- ordered GaP$_{0.5}$Sb$_{0.5}$ in R3m, ε$_{biax}$ = +1.2% in the (0001) plane: revPBE0+SOC calculated direct band gap 0.617 eV, E$_{strain}$ 3.215 meV atom⁻¹, average in-plane stress (σ$_{xx}$ + σ$_{yy}$)/2 (tensile > 0) 1.703 GPa
- ordered InAs$_{0.875}$Sb$_{0.125}$ in I$\bar{4}$2m: revM11 calculated direct band gap 3.763 eV
- bismuth oxyfluoride in R$\bar{3}$m: HSE06+D3 calculated direct band gap 4.502 eV [measured: BiOF (P4/nmm): band gap = 3.4 eV]
- Ca2B2SiO7 in P-421m, +2% uniaxial strain along [100], other dimensions held: GW (G0W0@PBEsol) calculated direct band gap 8.251 eV
- ordered Mg$_{0.2}$Zn$_{0.8}$Se$_{0.6}$Te$_{0.4}$ in Cm, ε$_{biax}$ = +2% in the (001) plane: r2SCAN+SOC calculated direct band gap 1.573 eV
- Mg$_2$BeSSe$_2$ in Imm2: hybrid DFT (HSE06) calculated direct band gap 3.770 eV
- Na$_2$SiMoN$_4$ in I$\bar{4}$, ε$_{biax}$ = +3% in the (001) plane: DFT (r2SCAN) calculated direct band gap 2.835 eV
- In3AlN4 in Amm2: DFT (LDA) calculated direct band gap 0.224 eV
- CdInSbSe in R3m: HISS calculated direct band gap 0.686 eV
- ordered InAl$_{0.5}$Ga$_{0.5}$Se$_3$ in R3m, uniaxial strain ∥ [11$\bar{2}$0]: -0.75%: DFT (LDA) calculated direct band gap 0.463 eV
- zirconium germanate in I4$_1$/a: DFT (r2SCAN) calculated direct band gap 4.664 eV
- ordered FrNa$_{0.5}$Li$_{0.5}$Se in P$\bar{4}$m2, uniaxial strain ∥ [100]: -3%: DFT (r2SCAN) calculated direct band gap 2.415 eV
- InCdPS in R3m, uniaxial strain ∥ [0001]: +1.2%: PBEsol0 calculated direct band gap 2.004 eV
- ordered CdS$_{0.25}$Se$_{0.5}$Te$_{0.25}$ in P3m1: hybrid DFT (HSE06) calculated direct band gap 0.885 eV
- Y$_2$C$_3$N$_6$ in C2/m, ε$_{biax}$ = +1.2% in the (001) plane: hybrid DFT (HSE06) calculated direct band gap 3.823 eV
- spinel cadmium indate, uniaxial strain ∥ [001]: -1%: PBE0 calculated direct band gap 3.330 eV, E$_{strain}$ 0.408 meV atom⁻¹, uniaxial stress (tension positive) -0.935 GPa
- Cd$_3$SSe$_2$ in Imm2: r2SCANh calculated direct band gap 1.693 eV
- TlK$_4$F$_5$ in I4, lattice parameters set to Rb$_4$TlF$_5$ values: WC calculated direct band gap 4.509 eV
- ordered Ga$_{0.25}$Al$_{0.75}$N in P$\bar{4}$3m: DFT (LDA) calculated direct band gap 3.381 eV [measured: Ga0.25Al0.75N (alloy, wurtzite, P63mc): band gap = 5.25 eV (film, 300 K, deep-UV photoluminescence)]
- Cd$_2$Mg$_4$TeSe$_5$ in P1, +2% strain along [001], no Poisson relaxation: DFT (r2SCAN) calculated direct band gap 2.141 eV
- TlMgSbBr6 in P312, at 1 GPa: DFT (r2SCAN) calculated direct band gap 3.002 eV
- Al$_2$InN$_3$ in P$\bar{3}$m1, +3% strain along [1$\bar{1}$00], no Poisson relaxation: rMS-RPBEl calculated direct band gap 2.579 eV
- FeC6Ge2N6 in P-3: hybrid DFT (HSE06) (remark: doubtful: the cell's symmetry or starting geometry may have kept it from a lower structure) calculated direct band gap 5.372 eV
- MgHg2Zn5Se8 in P3m1: TASK calculated direct band gap 1.235 eV
- MoYN$_3$ in Ama2, (010) biaxial strain, ε$_∥$ = +1.5%, ε$_⊥$ = 0: hybrid DFT (HSE06) calculated direct band gap 2.224 eV
- 27R-silicon carbide, ε$_{biax}$ = +0.8% in the (0001) plane: GFN1-xTB (tight binding) calculated direct band gap 3.072 eV [measured: unstrained SiC (cubic, F-43m): smallest direct gap = 6.0 eV (300 K)]
- Au$_2$SiSe$_3$ in Cmc2$_1$, lattice parameters set to Au$_2$SiS$_3$ values: LDA+SOC calculated direct band gap 0.920 eV
- C$_5$H$_5$NO$_3$S in P2$_1$/c, pressurized to 4 GPa: r2SCAN+rVV10 calculated direct band gap 3.127 eV
- spinel zinc orthostannate: OFR2 calculated direct band gap 0.485 eV
- ordered In$_{0.4}$Ga$_{0.6}$As in Imm2: evGW0@r2SCAN calculated direct band gap 0.873 eV [measured: In0.4Ga0.6As (alloy, F-43m): band gap = 0.9 eV (polycrystal, direct, n-type, extrapolated to 0 K, optical absorption)]
- germanium tetrachloride in I$\bar{4}$2m, pressurized to 6 GPa: M11 calculated direct band gap 10.39 eV
- AgAlSTe in I212121: M11 calculated direct band gap 6.580 eV